First-principles data

Crystal & Symmetry & Case & Theory & Remark & Result & experiment \\
\hline
vanadium manganese indium oxide (V$_2$Mn$_2$InO$_{10}$) & C2/m, No. 12 & - & PBE+U & - & lattice parameter along the a axis 12.33 Å; lattice constant b 3.708 Å; unit cell dimension c 10.04 Å; lattice angle β of the conventional cell 123.3 degrees & - \\
Gd-Pt compound Gd$_2$Pt & Pnma, No. 62 & - & DFT-r2SCAN & - & total magnetic moment per atom 5.08 μ_B/atom & - \\
Mo-W compound MoW$_2$ & I4/mmm, No. 139 & - & DFT (LDA) & - & near-Fermi-level density of states (DOS, window half-width ≈ 0.2 eV) 0.512 states/eV per atom; average electron speed at the Fermi level 7.384 10⁵ m/s; Voigt–Reuss–Hill shear modulus 148.4 GPa; Hill-averaged Young's modulus 385.8 GPa; second-order elastic constant C$_{11}$ 545.5 GPa; second-order elastic constant C$_{12}$ 209.6 GPa & - \\
lithium nickel iron fluoride (LiNiFeF$_6$) & Cm, No. 8 & - & DFT-PBE & - & maximum on-site magnetic moment 3.85 μ_B; magnetization 0.00 T; FM stabilisation energy against the most favourable competing order -52 meV per magnetic atom & - \\
ordered Mg$_{0.75}$Zn$_{0.25}$O & Cmmm, No. 65 & - & HSE03 & - & calculated smallest valence-to-conduction band gap at the same k-point 5.056 eV & - \\
barium hafnium vanadium oxide (BaHfV$_2$O$_8$) & I$\bar{4}$, No. 82 & - & DFT-r2SCAN & - & total magnetic moment per atom 0.00 μ_B/atom & - \\
yttrium hafnium nitride (YHf$_4$N$_5$) & P6$_3$/mmc, No. 194 & - & DFT-r2SCAN & - & E$_{form}$ -1.85 eV/atom & - \\
lithium molybdenum fluoride (LiMoF$_4$) & Cmmm, No. 65 & - & r2SCAN+U & - & ρ 4.14 g/cc & - \\
Ti$_2$NbCN$_2$ & P3m1, No. 156 & - & DFT-PBEsol & - & frequency of the lowest Γ-point optical mode (negative values denote imaginary frequencies) 159.4 cm-1; phonon-limited in-plane resistivity ρ$_{ab}$ at 300 K 24.41 micro-ohm cm; ρ$_c$ (phonon-limited, 300 K) 21.86 micro-ohm cm; λ$_e$-ph 0.749; electron mean free path λ (300 K) 3.691 nm & - \\
B2 CoAl & Pm$\bar{3}$m, No. 221 & - & DFT-PBEsol & - & resistivity ρ at 300 K 3.8 micro-ohm cm & resistivity 16.6 μΩ cm \\
RbBrF2 & I4/mcm & - & diffusion Monte Carlo on cohesion (with LDA's fixed nodes, against r2SCAN+rVV10) & - & DMC correction to E$_{coh}$ -0.20 eV/atom & - \\
SrNb2O3(PO4)2 & Cm & - & DFT-r2SCAN & - & atomic volume 13.8 Å3/atom & - \\
lithium zinc phosphide (LiZnP) & F$\bar{4}$3m, No. 216 & uniaxial [001] strain of -1% & DFT-PBEsol & without LO-TO splitting & highest optical phonon frequency at Γ 393 cm-1 & unstrained LiZnP (F-43m): highest zone-centre phonon 363 cm⁻¹ (Raman scattering) \\
KAlSiS$_4$ & I$\bar{4}$, No. 82 & - & DFT (LDA) & - & atomic volume 23.1 Å3/atom & - \\
K$_3$LuSi$_2$O$_6$(OH)$_2$ & P$\bar{1}$, No. 2 & - & DFT-PBEsol & - & calculated lowest direct bandgap 4.21 eV & - \\
ordered Zr$_{0.5}$Ti$_{0.5}$C & P4/mmm, No. 123 & - & PET-OMAD-S (machine-learned potential) & - & Voigt–Reuss–Hill shear modulus 145.1 GPa; Hill-averaged Young's modulus 357.8 GPa; maximum zone-centre vibrational frequency of the computational cell 632.5 cm-1; energy of mixing ΔE$_{mix}$ (reference states: ZrC and TiC, both in space group Fm$\bar{3}$m) 97.63 meV per atom; ν$_{VRH}$ 0.233; longitudinal sound speed in the polycrystalline material 8.381 km s⁻¹ & - \\
RuIrGeTi & P4mm, No. 99 & - & DFT-PBEsol & - & frequency of the lowest Γ-point optical mode (negative values denote imaginary frequencies) 92.95 cm-1 & - \\
ZnO, doped with 10^15.5 cm⁻³ Li, grown at 1300 °C with anion share 1 and 10^0 bar of hydrogen, annealed at 950 °C & - & - & r2SCAN & hydrogen from H2 or its compound with the anion, whichever gives it the lower chemical potential & Fermi energy ε$_F$ at a temperature of 300 K 0.196 eV; log₁₀ of the solute saturation concentration in cm⁻³ 21.21; chemical-potential supersaturation -2.45 eV & - \\
RuPo2 & Pa-3 & - & r2SCAN+rVV10 & - & E$_{form}$ -0.06 eV/atom & - \\
La-Ni-Al compound LaNi$_2$Al$_3$ & Cmcm, No. 63 & - & DFT-r2SCAN & - & ρ 5.54 g/cc; energy above the convex hull of competing phases -22 meV per atom; atomization energy per atom 4.66 eV/atom; N(E$_F$) 0.42 per eV per atom & - \\
Li5Ir2AlSi2 & R-3m & element: Al & r2SCAN, with a core hole & - & mean Al 2p3/2 BE (with core hole) 73.00 eV; largest Al 2p3/2 core-level shift between any two sites 0.00 eV & - \\
CdI2-type FeBr2 & P-3m1 & sheet, 4 layers & r2SCAN+rVV10 & - & cleavage energy 0.24 J/m² & - \\
silver rhenium oxide (AgReO$_4$) & Pnma, No. 62 & - & r2SCAN+rVV10 & - & E$_{form}$ -1.39 eV/atom & AgReO4 (I41/a): formation enthalpy -176 kcal/mol (298 K) \\
calcium silver arsenide (CaAgAs) & P$\bar{6}$2m, No. 189 & - & DFT-r2SCAN & - & calculated E$_g$ 0.00 eV & - \\